Calculated properties

With DFT-r2SCAN, we obtain for Ca4HgSn2 [No. 166] a DOS at EF with SOC of 0.03 per eV per atom.
Calculations on MnPd [Pm-3m] with revPBE yield a heat of formation of -0.35 eV per atom.
With r2SCAN+U, we obtain for Rb3SrMn2F9 [P-3m1] a shortest Mn–F bond length of 2.10 Å, a shortest Sr–F bond length of 2.35 Å and a shortest Rb–F bond length of 3.02 Å.
Calculations on MgCdPd3Si [No. 160] (uniaxial strain ε = -1.6% along [1-100]) with DFT-PBEsol yield an atomic volume of 15.8 Å³/atom.
With DD-RSH-CAM with spin-orbit coupling, we obtain for Lu6UO12 [No. 148] a calculated energy gap of 5.05 eV.
Calculations on Sc2PbSnO6 [No. 146] (+3% (0001) biaxial strain) with DFT-PBEsol (remark: without LO-TO splitting) yield a highest-frequency Γ mode without LO–TO splitting of 613 cm-1.
Experimentally, unstrained TiCu (P4/nmm) has a volume of 14.22 Å³/atom (diffraction). With DFT-HSE06, we obtain for B11 TiCu (+1.5% (110) biaxial strain) an atomic volume of 14.5 Å³/atom.
Calculations on Zr4ZnSiC2 [P-6m2] with DFT-r2SCAN yield a mean density of states in a window of roughly ±0.2 eV centred on EF of 0.513 states/eV per atom.
With PBEsol+DMFT, we obtain for Rh2CoAl3 [No. 65] a maximum long-time d-shell magnetic moment in the paramagnetic phase of 0.218 μB, a largest instantaneous d-shell magnetic moment of 1.353 μB and a quasiparticle mass enhancement of 1.285.
Calculations on Li2W2O7 [No. 2] with DFT-HSE06 yield a heat of formation of -2.22 eV per atom.
Calculations on Y2Rh3AuGe4 [P-4m2] with DFT-r2SCAN yield a modulus of rigidity (G) of 20.6 GPa, a tensile modulus of 58.9 GPa, a Poisson's ratio ν of 0.43, a theoretical density of 8.96 g cm⁻³, a K of 139 GPa and a universal anisotropy index A^U of 18.
Calculations on CuGaI4 [No. 82] with r2SCAN and r2SCAN+rVV10 (remark: signs depend on the cell's orientation) yield an ionic contribution to the electro-optic coefficient r41 of 2.46 pm/V, an ionic contribution to the electro-optic coefficient r63 of 1.08 pm/V, an ionic contribution to the electro-optic coefficient r13 of 0.35 pm/V and an ionic contribution to the electro-optic coefficient r51 of 0.54 pm/V.
Calculations on ScGe [No. 141] with DFT-HSE06 yield a mean density of states in a window of roughly ±0.2 eV centred on EF of 0.576 states/eV per atom.
Calculations on SrAlP [Pnma] with DFT-r2SCAN yield an ε″ (interband, 3 eV) of 13 and an ε″ (interband, 5 eV) of 9.0.
Calculations on In2MoO6 (100) [No. 136] (terminated by O over 2 O, from the bulk band edges) with DFT-HSE06 yield a VBM depth below vacuum of 8.63 eV.
With PET-OMat-S (machine-learned potential), we obtain for TiCo2CuAl2 [No. 38] a heat of formation of -0.43 eV per atom.
With r2SCAN+U, we obtain for double perovskite La2CoMnO6 [No. 14] a Co local moment of 2.53 μB and a Mn local moment of 2.76 μB.
Calculations on C26H22MnN12 [No. 2] with r2SCAN+rVV10 yield a H 1s orbital occupancy per atom of 0.6 and a DOS-weighted average of E − E_VBM over occupied H 1s states of -7.20 eV.
With HSE06 + spin-orbit coupling, we obtain for Ba2Mg2As3 [No. 12] a ni at 600 K of 2e+16 cm⁻³ and a ni at 900 K of 6.3e+17 cm⁻³.
With DFT-r2SCAN, we obtain for MnAu [No. 123] a slope of ln(magnetic moment) vs. ln(volume) of 0.34 and a K of 121 GPa.
Calculations on CsAc(HF2)2F2 [No. 15] with DFT-r2SCAN yield a hole effective mass at 2° from the c axis of 15 m₀, a valence-band hole effective mass at an angle of 2° to the reciprocal axis a* of 22 m₀ and a hole effective mass along [010] of 28 m₀.
With r2SCAN+rVV10, we obtain for FrTe3Se [P-1] a Te 5s orbital occupancy per atom of 1.9, a DOS-weighted average of E − E_VBM over occupied Te 5s states of -10.90 eV, a Te 5p orbital occupancy per atom of 4.1, a DOS-weighted average of E − E_VBM over occupied Te 5p states of -2.52 eV, a Se 4p orbital occupancy per atom of 4.5 and a DOS-weighted average of E − E_VBM over occupied Se 4p states of -2.39 eV.
Calculations on NbV2Ir [No. 131] with DFT-r2SCAN yield a free-carrier plasma frequency of 3.91 eV, a r.m.s. Fermi speed of 4.01 ×10⁵ m/s, a resistivity–mean free path product (ρλ) of 13.5 ×10⁻¹⁶ Ω m², a smallest intraband plasma frequency of 3.83 eV, a maximum plasma frequency of 4.06 eV and a ρλ product along the best axis of 13.0 ×10⁻¹⁶ Ω m².
Calculations on Sr3YMn2O8 [Amm2] with r2SCAN+U yield a μ0M of 0.45 T and a spin polarization at the Fermi level of 100 %.
Calculations on Pd2PtCu2 [No. 65] with DFT-r2SCAN yield a calculated energy gap of 0.00 eV.
Calculations on PrSb5O12 [No. 166] with DFT-r2SCAN (remark: 4f levels left out) yield a formation energy relative to the convex hull of 0.0 meV/atom, a theoretical density of 6.20 g cm⁻³ and a spin-orbit-corrected formation energy per atom of -1.847 eV per atom.
Calculations on Hf2NbTe2 [No. 139] with r2SCAN+rVV10 yield a bulk resistivity times mean free path along the axis where the product is largest of 57.6 ×10⁻¹⁶ Ω m².
With DFT-r2SCAN, we obtain for PbZrO4 [No. 30] a theoretical density of 7.70 g cm⁻³ and a cohesive energy of 5.62 eV per atom.
With DFT-PBEsol, we obtain for Ag5In [P2/m] (remark: doubtful) a mean density of states in a window of roughly ±0.4 eV centred on EF of 0.301 states/eV per atom.
Calculations on Sc6ZrAl [No. 65] with DFT-r2SCAN (remark: metallic, and in good metals electrons carry most of the heat) yield a bulk-to-shear modulus ratio of 2.40, a longitudinal elastic wave velocity (vl) of 5.29 km s⁻¹, a shear sound velocity of 2.73 km s⁻¹, an average sound velocity of 3.06 km s⁻¹, a Debye temperature of 319 K and a lower limit of lattice thermal conductivity of 0.73 W/mK.
Calculations on Ba3Y2P4 [No. 11] with DFT-r2SCAN yield a calculated lowest direct bandgap of 0.22 eV.
Calculations on RbMnICl6 [No. 8] with DFT-HSE06 yield a highest Mn on-site moment magnitude within atom-centered spheres of 3.20 μB.